Calculations on C16H8Br8GaS4Se8 (C2/c) with r2SCAN+D3(BJ)-ATM yield a volume of 19.0 Å³/atom. Experimentally, it has a volume of 19.03 Å³/atom (293 K, diffraction).